crystal	symmetry	system	lab value	theory	remark	result
Ga2AsP	Cm	(010) surface, 17.6 Å film	-	rSCAN	-	surface electron affinity χ 3.88 eV
CaHF	F-43m	(110) surface, 7.7 Å film	-	DFT (PBEsol)	-	surface electron affinity χ 0.92 eV
Ga2PSb	-	film, in (11-20) orientation,, thickness of about 8 Å, with substitution of the outermost Sb by As	-	DFT (LDA)	-	electron affinity χ 4.20 eV
rutile GeO2 (100)	P42/mnm, No. 136	11.1 Å thick film	-	HSE06@PBE	-	surface electron affinity χ 6.07 eV
ZnTiAs2S8	C2	sheet, 1 layer	-	DFT (LDA)	-	surface electron affinity χ 5.72 eV
hexagonal Ca2SbBr (11-20)	P-6m2, No. 187	7.9 Å thick film	-	SCAN	-	surface electron affinity χ 2.54 eV
Ga6Te5Se	-	2D slab	-	DFT (LDA)	doubtful	electron affinity χ 3.96 eV
trigonal Pt4SeS7	P3m1, No. 156	2D slab, layer count 2	-	HSE03	doubtful	surface electron affinity χ 4.84 eV
monoclinic Ga4SeS3	Cm, No. 8	2D slab, layer count 3	-	PBEsol+D3(BJ)	doubtful	surface electron affinity χ 3.95 eV
hexagonal MoSeTe	P63mc, No. 186	2D slab, layer count 2	-	rev-vdW-DF2	doubtful	surface electron affinity χ 3.66 eV
monoclinic Al4P2AsSb (010)	Cm, No. 8	10.1 Å thick film	-	r²SCAN+rVV10	-	surface electron affinity χ 4.55 eV
Ga2Al3Sb5	R3m	(11-20) surface, 8.8 Å film	-	DFT (PBE)	-	surface electron affinity χ 3.99 eV
ScBCO	-	sheet, on the lattice of InBCO	-	DFT (PBE)	doubtful	electron affinity χ 4.35 eV
PbSe	-	2D slab, uniaxially strained in-plane by -0.5%, normal to a shortest lattice vector	-	DFT (r2SCAN)	-	electron affinity χ 2.98 eV
In2Ga3As5	Cm	(010) surface, 4.1 Å film	-	DFT (PBEsol)	-	surface electron affinity χ 3.68 eV
BeTe	F-43m	(110) surface, 9.9 Å film	-	hybrid DFT (HSE06)	-	surface electron affinity χ 3.51 eV
tetragonal In2PAs (110)	I-42d, No. 122	6.3 Å thick film	-	HSE06@PBE	-	surface electron affinity χ 4.37 eV
rhombohedral HgCdSSe (11-20)	R3m, No. 160	6.4 Å thick film	-	DFT (PBEsol)	-	surface electron affinity χ 4.45 eV
zinc-blende SiGe (110)	-	d_slab = 9.9 Å, hydrogen termination	-	RPBE	-	surface electron affinity χ 3.33 eV
CdCl2	-	2D slab, bilayer, parallel stacking, Cl above subsurface Cl	-	SCAN	-	electron affinity χ 4.06 eV
PtZrS2Se2	-	substitutional I impurity at the S site (I_S) (next to 1 Pt and 2 Zr) in a sheet, x_I = 8.33%	-	DFT (r2SCAN)	doubtful	electron affinity χ 5.35 eV
monoclinic MoWSTe3	Cm, No. 8	2D slab, layer count 3	-	r²SCAN+rVV10	doubtful	surface electron affinity χ 4.80 eV
InGaN2	Cm	(010) surface, 6.7 Å film	-	PBE0@PBE	-	surface electron affinity χ 4.07 eV
tetragonal CdRb2Cl4 (100)	I4/mmm, No. 139	13.0 Å thick film	-	DFT (PBE)	-	surface electron affinity χ 3.05 eV
monoclinic TiHf2S6	C2/m, No. 12	2D slab, layer count 2	-	vdW-DF-cx	-	surface electron affinity χ 5.70 eV
wurtzite InSb	P63mc	(11-20) surface, 6.9 Å film	InSb (F-43m): surface electron affinity 4.59 eV (300 K)	DFT (r2SCAN)	-	surface electron affinity χ 4.20 eV
monoclinic MoWTe4	Cm, No. 8	2D slab, 1L	-	PBE+D3(BJ)	-	surface electron affinity χ 3.58 eV
VBiBr6	-	2D slab	-	DFT (PBE)	-	electron affinity χ 5.72 eV
zinc-blende GaP (110)	F-43m, No. 216	7.8 Å thick film	surface electron affinity 3.74 eV ((110) face, photoemission ionisation energy less the band gap)	MS2	-	surface electron affinity χ 4.13 eV
powellite (MoCaO4)	-	(001) slab, 11.6 Å thick film	-	DFT (PBE)	-	surface electron affinity χ 4.17 eV
tetragonal Li2ClF (110)	P4/mmm, No. 123	16.5 Å thick film	-	r²SCAN+D3(BJ)	-	surface electron affinity χ 0.76 eV
hexagonal BiNa3 (0001)	P63/mmc, No. 194	9.6 Å thick film	-	hybrid DFT (HSE06)	-	surface electron affinity χ 2.54 eV